Simulation summary

Calculations on YMn2O6 (space group P-31m) with r2SCAN+U yield an elastic constant C11 of 267 GPa, an elastic constant C12 of 149 GPa, an elastic constant C13 of 121 GPa, an elastic constant C33 of 204 GPa, an elastic constant C44 of 73.3 GPa and an elastic constant C15 of 29.4 GPa. With PBEsol+DMFT, we obtain for TiAl2Si2 (space group P-3m1) (on the lattice of ScAl2Si2) a theoretical band gap Eg of 0.00 eV. Calculations on the (10-11) surface of MgMn(CO3)2 (space group R-3) (terminated by half a layer of MgO2 over CO) with r2SCAN+U yield an atom-projected moment m of the Mn atoms closest to the surface of 4.18 Bohr magnetons. Calculations on Ba7Se5S (space group Cmcm) with r2SCAN+rVV10 yield a net magnetization of 0.08 μB per atom. With DFT (r2SCAN), we obtain for NiCu2P (space group R3m) a Vzz at the Ni nucleus of -2.93 ×10²¹ V/m², a nickel electric field gradient (EFG) asymmetry parameter of 0.00, a magnitude of the Ni quadrupole coupling constant of 11.5 MHz, a highest zero-field quadrupole resonance frequency of the Ni nuclei of 5.74 MHz, a Vzz at the P nucleus of 2.21 ×10²¹ V/m² and a phosphorus electric field gradient (EFG) asymmetry parameter of 0.00. With r2SCAN+rVV10 shifted to the HSE06 gap, we obtain for Cs5AgO2Te (space group P4/mmm) a theoretical absorption onset relative to the band gap of 0.66 eV, a photon energy at which the direct absorption coefficient reaches 10 μm⁻¹ of 3.43 eV, a direct absorption coefficient at 589 nm of 0.00 per μm and a maximum theoretical PV efficiency for a 0.5-micrometer-thick absorber (direct absorption only) of 4.4 %. As measured, B6As (R-3m) has a linear thermal expansion coefficient of 5.1 10⁻⁶/K (298 to 1280 K, synchrotron X-ray powder diffraction). Calculations on B6As (space group R-3m) with DFT (r2SCAN) yield a r2SCAN full-QHA average linear CTE at 300 K of 3.2 ×10⁻⁶ K⁻¹ and a proportion of the positive part of the thermal expansion coefficient α at 300 K cancelled by phonons with Grüneisen parameter γ < 0, from the r2SCAN functional of 1 %. Calculations on Ba2CdSb2 (space group Cmc2_1) with r2SCAN+rVV10 yield a mass density of 5.54 g/cm^3, an energy above the lowest-energy combination of other phases of -18 meV/atom and an E_coh of 3.34 eV/atom. With r2SCAN with spin–orbit coupling, we obtain for p-type conduction in Bi3AsTe3 (space group P2_1/m) (remark: The undoped crystal's own electrons and holes change the coefficient by 10 μV/K or more up to 10²⁰ per cm³ at 300 K, up to 10²¹ at 600 K and up to 10²¹ at 900 K, and the second set's often at heavier doping and lower temperature too. Those values, of which some even have their sign reversed, hang on the overlap, and on giving electrons and holes the same relaxation time. r2SCAN can close a real gap. HSE06 gives these bands no gap) a thermopower S with 1e+18 carriers/cm³ at 300 K of -65 μV/K, a thermopower S with 1e+19 carriers/cm³ at 300 K of -61 μV/K, a thermopower S with 1e+20 carriers/cm³ at 300 K of -17 μV/K and a thermopower S with 1e+21 carriers/cm³ at 300 K of 51 μV/K. With DFT (r2SCAN), we obtain for GaMo2O6 (space group P42/mnm) a net magnetization of 0.00 μB per atom. Calculations on Y2O2Se (space group P6_3/mmc) with DFT (r2SCAN) yield a ⟨q_Bader⟩(Y) of 2.14 e, a ⟨q_Bader⟩(O) of -1.45 e and a ⟨q_Bader⟩(Se) of -1.38 e. With DFT (r2SCAN), we obtain for the (001) surface of CdSnGeAsP (space group P1) (terminated by half a layer of Cd over SnAs) a work function φ of 3.38 eV. Calculations on a v_In-N_P pair in zinc-blende InP with DFT (r2SCAN) (remark: N_P–v_In can rearrange into a lower defect; v_In can rearrange into a lower defect) yield a binding energy Eb for (N_P–v_In) (q = -2) from N_P (q = 0) + v_In (q = -2) (> 0 is attractive) of 0.13 eV and a binding energy Eb for (N_P–v_In) (q = -3) from N_P (q = 0) + v_In (q = -3) (> 0 is attractive) of 0.17 eV. Calculations on Cu2NpI6 (space group C2/m) with hybrid DFT (HSE06) yield a theoretical band gap Eg of 0.00 eV. Calculations on ZnSnTeO6 (space group P321) with DFT (r2SCAN) yield an energy above the hull (EAH) of 0.0 meV/atom, an E_coh of 4.15 eV/atom, a mass density of 6.51 g/cm^3 and a formation energy with SOC of -1.466 eV/atom. Calculations on Ba4AmO5 (space group I4) with DFT (r2SCAN) yield a net magnetization of 0.00 μB per atom. With DFT (r2SCAN), we obtain for Hf2ZrO (space group Pnna) an interband contribution to ε2 at 0.5 eV of 28, an interband contribution to ε2 at 0.75 eV of 22, an interband contribution to ε2 at 1 eV of 26, an interband contribution to ε2 at 1.25 eV of 24, an interband contribution to ε2 at 1.5 eV of 25 and an interband contribution to ε2 at 2 eV of 19. Calculations on conduction electrons in Ca2InN (space group Cmcm) with r2SCAN with spin–orbit coupling (remark: The undoped crystal's own electrons and holes change the coefficient by 10 μV/K or more up to 10²¹ per cm³ at 300 K, up to 10²¹ at 600 K and up to 10²¹ at 900 K, and the second set's often at heavier doping and lower temperature too. Those values, of which some even have their sign reversed, hang on the overlap, and on giving electrons and holes the same relaxation time. r2SCAN can close a real gap. HSE06 gives these bands no gap) yield a thermopower S with 1e+18 carriers/cm³ at 300 K of 12 μV/K, a thermopower S with 1e+19 carriers/cm³ at 300 K of 12 μV/K and a thermopower S with 1e+20 carriers/cm³ at 300 K of 13 μV/K. With r2SCAN+rVV10 with HSE06 band edges, we obtain for a v_Ga center in ordered CuGaTe1.5S0.5 (space group C2) (in the growth that favours it most) (remark: further charges may be stable) a formation energy at the VBM for charge state 0 of 2.19 eV, a formation energy at the VBM for charge state -1 of 2.22 eV, a formation energy at the VBM for charge state -2 of 2.58 eV and a formation energy at the VBM for charge state -3 of 3.25 eV. With DFT (r2SCAN), we obtain for Y6Ga2O (space group P21/c) a Fermi-level DOS projected onto Y 4d orbitals (per eV per Y atom) of 0.52, a Fermi-level DOS projected onto Ga 4s orbitals (per eV per Ga atom) of 0.008, a Fermi-level DOS projected onto Ga 4p orbitals (per eV per Ga atom) of 0.15 and a Fermi-level DOS projected onto O 2p orbitals (per eV per O atom) of 0.035. Calculations on LaCu2Zn2 (space group I4/mmm) with DFT (r2SCAN) yield a hyperbolic bandwidth of 0.00 eV and an average imaginary part of the interband relative permittivity (800–2500 nm) of 45. With hybrid DFT (HSE06), we obtain for CsTmZnTe3 (space group Cmcm) (remark: 4f levels left out) a theoretical band gap Eg of 2.09 eV. With SevenNet-0 (machine-learned potential), we obtain for CaCuTeF (space group P4/nmm) a lowest optical phonon frequency at Γ (imaginary shown as negative) of 20.41 1/cm. Calculations on Rh2FeSi (space group P4/mmm) with DFT (r2SCAN) yield an interband contribution to ε2 at 3 eV of 18 and an interband contribution to ε2 at 5 eV of 6.2.